tetragonal Sn4Sr12N3 [P4/mmm, tetragonal]; r²SCAN; average volume per atom 30.6 Å^3/atom
antiperovskite Mn3ZnN [Pm-3m]; r²SCAN; average volume per atom 12.2 Å^3/atom; vs lab value: volume = 11.88 Å³/atom (diffraction)
MnP-type platinum silicide, (100) plane strained biaxially by +1.5%; LDA; average volume per atom 15.0 Å^3/atom; vs lab value: unstrained PtSi (Pnma): volume = 14.95 Å³/atom (diffraction)
CrIr2 [Cmcm]; GGA-PBEsol; average volume per atom 13.1 Å^3/atom
VMo [Cmm2]; GGA-PBEsol; average volume per atom 14.1 Å^3/atom
trigonal GaBP2 [P3m1, trigonal], (0001) plane strained biaxially by -3%; PET-OMAD-S+D3(BJ) (machine-learned potential); average volume per atom 14.4 Å^3/atom
cubic AlCu4 [P213, cubic]; r²SCAN; average volume per atom 12.2 Å^3/atom
tetragonal Cu3PdSr2As4 [P-4m2, tetragonal]; r²SCAN; average volume per atom 18.9 Å^3/atom
hexagonal SnFe3 [P63/mmc, hexagonal]; GGA-PBEsol; average volume per atom 13.2 Å^3/atom; vs lab value: volume = 13.98 Å³/atom (diffraction)
orthorhombic AgPt2La2 [Cmmm, orthorhombic]; MACE-MPA-0 (machine-learned potential); average volume per atom 25.4 Å^3/atom
orthorhombic PtMo3Nb4 [Pmmm, orthorhombic], (001) plane strained biaxially by +4.5%; HSEsol; average volume per atom 16.9 Å^3/atom
V6GaN [R-3]; MACE-MPA-0 (machine-learned potential); average volume per atom 12.8 Å^3/atom
orthorhombic manganese gallate [Imma, orthorhombic]; r2SCAN+U; average volume per atom 10.7 Å^3/atom
Ca3Cd6BiSb2 [C2/m]; GGA-PBEsol; average volume per atom 24.5 Å^3/atom
orthorhombic AlNi2Gd2 [Immm, orthorhombic]; r²SCAN; average volume per atom 18.9 Å^3/atom
monoclinic Nb6W [C2/m, monoclinic]; r²SCAN; average volume per atom 17.6 Å^3/atom
Ba5P2O2 [Ima2]; r2SCAN+rVV10; average volume per atom 30.7 Å^3/atom
GdAu2Si2 [I4/mmm]; r²SCAN; average volume per atom 18.5 Å^3/atom; vs lab value: volume = 18.30 Å³/atom (diffraction)
GaB2P3 [P3m1], -1.6% biaxial strain in the (0001) plane; r²SCAN; average volume per atom 13.9 Å^3/atom
monoclinic Sn2VI6 [C2/m, monoclinic]; LDA; average volume per atom 36.0 Å^3/atom
LaCoNi [Imma]; r²SCAN; average volume per atom 16.5 Å^3/atom
orthorhombic MnMg3Te4 [Pmn21, orthorhombic]; r2SCAN+rVV10; average volume per atom 32.9 Å^3/atom
tetragonal Sc4CS3 [I4/mmm, tetragonal]; r²SCAN; average volume per atom 16.6 Å^3/atom
tetragonal GaAg3Mg4 [P4/mmm, tetragonal]; SevenNet-l3i5 (machine-learned potential); average volume per atom 18.8 Å^3/atom